Calculated properties

* Ca2HfO4 (space group Pbam), at 600 K: r2SCAN median vg (heat carriers, lowest-κ direction) 2.3 km/s, median lifetime of heat-carrying phonons along the direction of lowest thermal conductivity 6.2 ps
* LaPtAu (space group Pmma): r2SCAN real part of the dielectric constant at a wavelength of 633 nm -0.17, imaginary part of the relative permittivity at 633 nm 14
* Hf4GePN2 (space group P-6m2): r2SCAN P 3p orbital occupancy per atom 3.7, centre of gravity of the occupied P 3p states with respect to the Fermi energy -3.88 eV, N 2p orbital occupancy per atom 4.0, centre of gravity of the occupied N 2p states with respect to the Fermi energy -5.91 eV
* Cu(111)–BN(110) (zinc blende structure) interface: r2SCAN+rVV10 with HSE06 band edges n-SBH 2.67 eV
* MgAu2Al (space group Fm-3m): r2SCAN imaginary part of the interband dielectric function at 3 eV 4.5, imaginary part of the interband dielectric function at 5 eV 2.6
* K₆P₆O₁₈·3H₂O (space group P2₁/m): r2SCAN ΔE_hull 35 meV/atom, cohesive energy Ec 4.66 eV per atom, density ρ 2.44 g/cc [observed: K4P4O12(H2O)2 (amorphous): density 2.264 g/cm³ (287.65 K, printed as specific gravity)]
* ordered Mg₀.₂₅Cd₀.₂₅Zn₀.₅S (space group P4̄2m): PBEsol C13 58.74 GPa, C33 92.59 GPa, C44 33.12 GPa, Poisson's ratio (Hill) 0.341, vL (polycrystal) 5.104 km/s, shear sound speed (polycrystalline) 2.506 km/s
* Ti₃MoMn (space group Cmcm): r2SCAN formation enthalpy -0.07 eV per atom
* Zr₃AgC (space group Cmcm): r2SCAN unscreened Drude plasma energy 2.89 eV, lowest bare plasma energy over all polarisations 2.60 eV, lowest plasmon energy 14.89 eV, plasmonic quality factor −ε1/ε2 at 633 nm 0.20, absorptance averaged over the solar spectrum in the opaque limit 47 %, luminous transmittance T_lum for a 10 nm thin film 36 %
* SrCoAl₄ (space group Cmcm), (130)-oriented surface, spin polarisation off: r2SCAN (remark: perhaps lowered by a distortion) specific surface energy 1.00 J m⁻²
* FeCr2S4 (space group C2/m): r2SCAN lowest optical phonon frequency at Γ (imaginary shown as negative) 101.2 cm-1
* β-WB (space group Cmcm): PBEsol with spin–orbit coupling phonon energy at which the cumulative resistivity at 77 K reaches 50% of its total 17 meV
* ferroelastic K₁.₅Na₀.₅SeO₄: r2SCAN formation enthalpy -1.54 eV per atom
* Y2NiGa (space group P4/mmm): r2SCAN Ga 4p orbital occupancy per atom 2.3, centre of gravity of the occupied Ga 4p states with respect to the Fermi energy -1.98 eV
* Sr2MnGaO5 (space group Ima2): r2SCAN+U ΔE_hull 0.0 meV/atom, density ρ 5.25 g/cc
* C₁₈H₄₂O₂OsP₂ (space group P1̄): r2SCAN+rVV10 elastic tensor component C24 0.3 GPa, elastic tensor component C25 0.5 GPa, elastic tensor component C26 -2.1 GPa, elastic tensor component C34 5.6 GPa, elastic tensor component C35 -1.3 GPa, elastic tensor component C36 -0.1 GPa
* BaPd₂Sb (space group R3̄m): LDA+SOC average DOS within approximately ±0.2 eV of the Fermi level 0.541 states/eV per atom, Fermi velocity averaged over the Fermi surface 5.041 10⁵ m/s
* CeBr4 (space group P2/c): r2SCAN+rVV10 ΔE_hull 52 meV/atom, cohesive energy Ec 3.76 eV per atom, density ρ 4.35 g/cc
* LaPt₃Ge (space group I4mm): r2SCAN computed energy band gap 0.00 eV
* Eu5Sn3H (space group I4/mcm), (101) surface, ending in half a plane of Eu over half a plane of SnH, half a plane of Eu, Sn and Eu: r2SCAN electron work function 2.99 eV
* Bi₂OS₂ (space group C2/m): r2SCAN+rVV10 (remark: without LO-TO splitting) highest optical phonon frequency at Γ 578 cm-1
* VRhGe (space group Pnma): r2SCAN shear modulus μ 78.5 GPa, Young's modulus of elasticity 204 GPa, negative ratio of transverse to axial strain 0.30, density ρ 8.59 g/cc, bulk modulus of elasticity 163 GPa, AU 0.31
* YMg₂Pd₉ (space group R3̄m): r2SCAN Y 4d orbital occupancy per atom 1.7, centre of gravity of the occupied Y 4d states with respect to the Fermi energy -2.64 eV, Pd 4d orbital occupancy per atom 9.4, centre of gravity of the occupied Pd 4d states with respect to the Fermi energy -2.83 eV
* NbTe₂(201̄) [C2/m]/CdS(110) [F4̄3m] interface: r2SCAN+rVV10 d_min (film–substrate) 3.39 Å, interface dipole Δ -0.324 eV
* CaMgZn₄ (space group F4̄3m): r2SCAN imaginary part of the interband dielectric function at 0.5 eV 106, imaginary part of the interband dielectric function at 0.75 eV 70, imaginary part of the interband dielectric function at 1 eV 29, imaginary part of the interband dielectric function at 1.25 eV 26, imaginary part of the interband dielectric function at 1.5 eV 36, imaginary part of the interband dielectric function at 2 eV 26
* HfPd₄In₃ (space group I4/mmm): r2SCAN unscreened plasma frequency 4.87 eV, RMS Fermi velocity 8.24 ×10⁵ m/s, resistivity–mean free path product (ρλ) 17.5 ×10⁻¹⁶ Ω m², minimum unscreened plasma frequency 2.54 eV, plasma frequency along the direction where it is highest 5.69 eV, ρλ along the most favorable axis 13.1 ×10⁻¹⁶ Ω m²
* Mg₄BeSe₅ (space group I4̄): r2SCAN+rVV10 total magnetic moment per atom 0.00 Bohr magnetons per atom
* Ti₆NbBi (space group Amm2): r2SCAN a-axis length 4.541 Å, b 6.724 Å, lattice parameter c 9.475 Å, density ρ 6.763 g/cc, mean nearest-neighbor separation 2.753 Å, average distance d_avg from Ti to the 10 nearest atoms 2.909 Å
* Cs₂SeOF₄ (space group Cmcm): r2SCAN Vzz(Se) -50.9 ×10²¹ V/m², electric field gradient asymmetry η at the selenium nucleus 0.00, Vzz(O) 14.6 ×10²¹ V/m², electric field gradient asymmetry η at the oxygen nucleus 0.05, abs(CQ) for O 9.03 MHz, max. NQR freq. (O) 2.71 MHz
* C₁₈H₂₄Br₄I₂S₈ (space group C2/m): r2SCAN+rVV10 C 2p orbital occupancy per atom 3.2, H 1s orbital occupancy per atom 0.7, centroid of the occupied H 1s PDOS (E_VBM = 0) -5.26 eV, S 3p orbital occupancy per atom 3.8, I 5p orbital occupancy per atom 4.9, centroid of the occupied I 5p PDOS (E_VBM = 0) -2.10 eV
* orthorhombic ruthenium sesquisilicide: r2SCAN mean atomic volume 13.7 Å^3/atom [observed: volume 13.45 Å³/atom (diffraction)]
* Pb₀.₅Sr₀.₅SnO₃/LaSc₀.₅Al₀.₅O₃, pseudomorphic on PrScO₃(001): a dielectric-dependent hybrid with spin–orbit coupling valence band discontinuity ΔEv (positive if higher in Pb0.5Sr0.5SnO3) 0.463 eV, computed band gap of Pb0.5Sr0.5SnO3 3.325 eV, computed band gap of LaSc0.5Al0.5O3 6.203 eV